DFT results

crystal, space group, case, theory, remark, result, expt.
Ta3Mn3Ir3Al2Tl, "Imm2, no. 44", ε_biax = -2.25% in the (001) plane, HISS, -, calculated minimum direct energy gap 1.667 eV; energy relative to the unstrained structure 20.81 meV/atom; average in-plane stress (tensile positive) -10.31 GPa, -
Pd3ZnO6, Cmmm, -1.5% uniaxial strain along [010], HSE, -, calculated minimum direct energy gap 1.212 eV; median energy of optical transitions 4.715 eV; energy relative to the unstrained structure 2.254 meV/atom; uniaxial tensile stress (negative in compression) -4.269 GPa, -
HfSn4S6Se4, "P3m1, no. 156", -, SOGGA, -, calculated minimum direct energy gap 0.871 eV, -
chalcopyrite silver aluminum sulfide, -, "(100) biaxial strain, ε_∥ = +2%, ε_⊥ = 0", HSE, -, calculated minimum direct energy gap 3.065 eV; energy relative to the unstrained structure 7.233 meV/atom; average in-plane stress (tensile positive) 2.654 GPa, "unstrained AgAlS2 (chalcopyrite, I-42d): band gap 3.13 eV"
ordered BeCd0.5Zn0.5TeSe, "Pmm2, no. 25", -, HISS, -, calculated minimum direct energy gap 2.430 eV, -
Cu2SiS3, Imm2, -1.5% biaxial strain in the (010) plane, MS0, -, calculated minimum direct energy gap 0.686 eV, unstrained Cu2SiS3 (Cc): band gap 2.56 eV (powder)
ordered In0.75Al0.25P0.5As0.5, "Pmm2, no. 25", -, r2SCAN+SOC, -, calculated minimum direct energy gap 0.941 eV, -
Ga3AlBAs5, "R3m, no. 160", lattice fixed to that of Ga3AlBP5, HISS+SOC, -, calculated minimum direct energy gap 1.316 eV, -
Rb2Si3Te5, "C2/m, no. 12", -, HISS, -, calculated minimum direct energy gap 0.605 eV; hole effective mass m_h* harmonically averaged over directions 0.426 m₀, -
Zn3S2Te, "I-4m2, no. 119", -, DFT-LDA, -, calculated minimum direct energy gap 1.182 eV, -
InSb3S6, "Cmc2_1, no. 36", -, HSE06+D3, -, calculated minimum direct energy gap 2.089 eV, -
tantalum molybdenum oxide (Ta2MoO8), "Cmm2, no. 35", pressure: 10 GPa, GLLB-SC, -, calculated minimum direct energy gap 3.237 eV, -
LiSeAsS, Cm, -, GGA-PBEsol, -, calculated minimum direct energy gap 0.528 eV, -
AcInOS2, "P4/nmm, no. 129", -, r²SCAN, -, calculated minimum direct energy gap 1.714 eV, -
Ti2Pt2GeSi, P-4m2, -, HSE, -, calculated minimum direct energy gap 1.690 eV; hole effective mass m_h* harmonically averaged over directions 0.624 m₀, -
BaSr5Si2O10, Fmm2, -1.2% biaxial strain in the (001) plane, HISS+SOC, -, calculated minimum direct energy gap 6.103 eV, -
CdAs2 (cadmium diarsenide), "P2_1/c, no. 14", -, HSE12s, -, calculated minimum direct energy gap 0.622 eV, -
C26H10N4, P-1, at 2 GPa, r2SCAN50, "doubtful: the k-mesh, or the interpolation on it, may be too coarse", calculated minimum direct energy gap 2.508 eV, -
scheelite-type sodium bismuth tungstate, "I-4, no. 82", -, GGA-PBEsol, -, calculated minimum direct energy gap 3.436 eV, "NaBiW2O8 (alloy, I41/a): band gap 3.5 eV (300 K, optical transmission)"
strontium lead selenide (Sr3PbSe4), "Pmmm, no. 47", -, HSE, -, calculated minimum direct energy gap 2.665 eV, -
ordered Sr0.5Ca0.5S, "R-3m, no. 166", ε_biax = +2% in the (10-10) plane, r²SCAN, -, calculated minimum direct energy gap 3.458 eV, -
CdZn5SSe5, Cm, +1.2% shear strain between [001] and [010], optB88-vdW+U, -, calculated minimum direct energy gap 1.360 eV, -
ordered Mg0.2Cd0.8Te, "R3m, no. 160", "(11-20) slab, 4.6-Å-thick slab", HSE, -, calculated minimum direct energy gap 2.897 eV, -
ilmenite-type zinc metatitanate, -, -, r²SCAN, -, calculated minimum direct energy gap 3.507 eV, band gap 3.1 eV